Computed values

## AuIn2 (Fm-3m, No. 225)
DFT (PBEsol) results
density of electronic states g(E) within roughly 0.2 eV on either side of the Fermi level: 0.347 states/eV per atom
mean Fermi speed: 11.40 10⁵ m/s
Drude ħω_p (rms average over x, y and z): 7.397 eV
⟨ρλ⟩ (orientational average): 11.14 10⁻¹⁶ Ω m²

## fluorite-type lanthanum dihydride
DFT (r2SCAN) results
density of electronic states g(E) within roughly 0.2 eV on either side of the Fermi level: 0.305 states/eV per atom
mean Fermi speed: 5.327 10⁵ m/s
Drude ħω_p (rms average over x, y and z): 3.975 eV
⟨ρλ⟩ (orientational average): 17.31 10⁻¹⁶ Ω m²
measured: LaH2 (Fm-3m): plasma energy = 3.88 eV (film, ellipsometry)

## TiVGe4 (F222, No. 22), +1% uniaxial strain along [010]
DFT (LDA) results
density of electronic states g(E) within roughly 0.2 eV on either side of the Fermi level: 0.469 states/eV per atom

## iron (Fe) (Fm-3m, No. 225)
DFT (PBEsol) results
remark: doubtful
density of electronic states g(E) within roughly 0.2 eV on either side of the Fermi level: 1.631 states/eV per atom
mean Fermi speed: 3.747 10⁵ m/s
isotropic shear modulus μ (Hill approximation): 189.4 GPa
VRH Young's modulus: 474.6 GPa
stiffness matrix element C11: 471.9 GPa
stiffness matrix element C12: 243.6 GPa
measured: Fe (α bcc, Im-3m): shear modulus = 82 GPa; Fe (α, Im-3m): Young's modulus = 200 GPa

## face-centered cubic silver, -0.75% biaxial strain in the (001) plane
DFT (PBEsol) results
density of electronic states g(E) within roughly 0.2 eV on either side of the Fermi level: 0.262 states/eV per atom
mean Fermi speed: 14.20 10⁵ m/s
Drude ħω_p (rms average over x, y and z): 9.199 eV
ħω_p,ab: 9.196 eV
unscreened plasma frequency along c: 9.204 eV
⟨ρλ⟩ (orientational average): 8.365 10⁻¹⁶ Ω m²
measured: unstrained Ag (Fm-3m): plasma energy = 9 eV (approximate, Drude plasma energy), plasma energy = 8.88 eV (Drude fit to reflectance), plasma energy = 9.2 eV (optical constants)

## AgAl3 (I4/mmm, No. 139), on the lattice of CuAl3
DFT (PBEsol) results
density of electronic states g(E) within roughly 0.2 eV on either side of the Fermi level: 0.320 states/eV per atom
mean Fermi speed: 12.90 10⁵ m/s

## A15 Nb3Ga
SCAN results
density of electronic states g(E) within roughly 0.2 eV on either side of the Fermi level: 1.383 states/eV per atom

## fluorite-type NbH2 (Fm-3m)
DFT (PBEsol) results
density of electronic states g(E) within roughly 0.2 eV on either side of the Fermi level: 0.323 states/eV per atom
mean Fermi speed: 5.498 10⁵ m/s

## IrSn2 (Fm-3m)
DFT (r2SCAN) results
density of electronic states g(E) within roughly 0.2 eV on either side of the Fermi level: 0.399 states/eV per atom
Drude ħω_p (rms average over x, y and z): 5.984 eV
⟨ρλ⟩ (orientational average): 12.07 10⁻¹⁶ Ω m²

## AgTaW2 (Cmm2, No. 35)
DFT (PBEsol) results
density of electronic states g(E) within roughly 0.2 eV on either side of the Fermi level: 0.616 states/eV per atom
mean Fermi speed: 4.829 10⁵ m/s
Drude ħω_p (rms average over x, y and z): 5.482 eV
⟨ρλ⟩ (orientational average): 9.637 10⁻¹⁶ Ω m²

## B2 CoGa, on the lattice of CoAl
RPBE results
density of electronic states g(E) within roughly 0.2 eV on either side of the Fermi level: 0.593 states/eV per atom
mean Fermi speed: 2.712 10⁵ m/s
spin polarization near the Fermi level: 33.78 %
largest local magnetic moment (spin contribution): 0.144 Bohr magnetons
Drude ħω_p (rms average over x, y and z): 4.137 eV
⟨ρλ⟩ (orientational average): 12.37 10⁻¹⁶ Ω m²

## Mo (Im-3m), at 2.5 GPa
WC results
density of electronic states g(E) within roughly 0.2 eV on either side of the Fermi level: 0.620 states/eV per atom
mean Fermi speed: 8.045 10⁵ m/s
Drude ħω_p (rms average over x, y and z): 8.957 eV
⟨ρλ⟩ (orientational average): 5.765 10⁻¹⁶ Ω m²
measured: Mo (Im-3m): product of resistivity and mean free path = 6.2 10⁻¹⁶ Ω m² (film, 295 K, by Fuchs' model, Fuchs-Sondheimer fit of resistivity against thickness); Mo (Im-3m) at ambient pressure: plasma energy = 7.2 eV (295 K, Drude fit)

## B2 ScRu
AM05 results
density of electronic states g(E) within roughly 0.2 eV on either side of the Fermi level: 0.910 states/eV per atom
mean Fermi speed: 5.254 10⁵ m/s

## TaNbGe (P3m1, No. 156)
DFT (PBE) results
density of electronic states g(E) within roughly 0.2 eV on either side of the Fermi level: 0.521 states/eV per atom
mean Fermi speed: 4.377 10⁵ m/s

## Cu3Sn (P-6m2, No. 187), on the lattice of Au3Sn
DFT (PBEsol) results
density of electronic states g(E) within roughly 0.2 eV on either side of the Fermi level: 0.368 states/eV per atom

## VWGe4 (P4/mmm, No. 123)
LDA (VWN) results
density of electronic states g(E) within roughly 0.2 eV on either side of the Fermi level: 0.380 states/eV per atom